Computed values

* LuCuS2 (space group P3m1): DFT-r2SCAN V/N 19.4 A^3/atom [experimental value: LuCuS2 (Pnma): volume 20.06 Å³/atom (diffraction)]